First-principles data

1. zinc aluminate spinel: rVV10 calculated band gap Eg 3.70 eV
2. RbCeCu2P2 in P-3m1: HSE06 calculated band gap Eg 0.00 eV
3. sodium scandium titanium selenide (Na2Sc2TiSe6) in C2/m, monoclinic: HSE06 calculated band gap Eg 1.33 eV
4. ThW2SiC in Cmcm: r2SCAN calculated band gap Eg 0.00 eV
5. sodium thallium cadmium oxide (NaTlCd2O4) in I4/mmm, tetragonal: HSE06 calculated band gap Eg 0.89 eV
6. yttrium scandium sulfide (YSc5S6) in C2/m, monoclinic: r2SCAN calculated band gap Eg 0.00 eV
7. Ag3Bi2 intermetallic in C2/m, monoclinic, at the lattice parameters of Ag3In2: HSE12s calculated band gap Eg 0.00 eV
8. Al2GeSiTe2 in R3m: HSE06 calculated band gap Eg 1.47 eV
9. PdPt9Zn2 intermetallic in P4/mmm, tetragonal: r2SCAN calculated band gap Eg 0.00 eV
10. beryllium zinc oxide (BeZnO2) in I-42d, tetragonal: r2SCAN-L calculated band gap Eg 2.97 eV
11. NaHCl2 in Pnnm, orthorhombic, ε = +4.5% along [010], all other strain components zero: GW (G0W0 from PBEsol) calculated band gap Eg 8.19 eV
12. barium copper fluoride (BaCuF6) in P-1, triclinic: HSE06 calculated band gap Eg 1.97 eV
13. cuprous aluminum chloride in Pna2_1, orthorhombic: HSE06 calculated band gap Eg 4.61 eV; vs observed: CuAlCl4 (P-42c): optical gap 4.3 eV (powder, diffuse reflectance edge)
14. Ba4AsI5 in C2/m, monoclinic: r2SCAN+rVV10 calculated band gap Eg 1.85 eV
15. O1-nickel dioxide: rVV10 calculated band gap Eg 0.71 eV
16. Rb5NaSOTe in P4mm, tetragonal: GW (G0W0 from HSE06) calculated band gap Eg 2.61 eV
17. C6H7ClN2O3 in P2_1/c, monoclinic: HSE06 calculated band gap Eg 3.14 eV
18. chalcopyrite zinc tin nitride in I-42d, tetragonal, under an applied pressure of 2.5 GPa: GW (G0W0 from r2SCAN) calculated band gap Eg 1.01 eV
19. ZnCo2Cl6 in C2/c: HSE06 calculated band gap Eg 4.55 eV
20. C12H13N3O4 in Cc, monoclinic: HSE06 calculated band gap Eg 4.00 eV
21. α-silver antimony sulfide in C2/c, monoclinic: GW (G0W0 from r2SCAN) calculated band gap Eg 2.27 eV; vs observed: band gap 1.7 eV (miargyrite)
22. K4Pb3O8 in R-3m: HSE06 calculated band gap Eg 1.93 eV
23. niobium vanadium oxide (Nb2V5O10) in P-1, triclinic: r2SCAN calculated band gap Eg 0.67 eV
24. Ge2Si5C in I-4: HSE06 calculated band gap Eg 0.86 eV